Table 1. First electron affinity of some elements
Element	EA (eV)
Br	3.36
Kr	unbound
Rb	0.49
Sr	0.052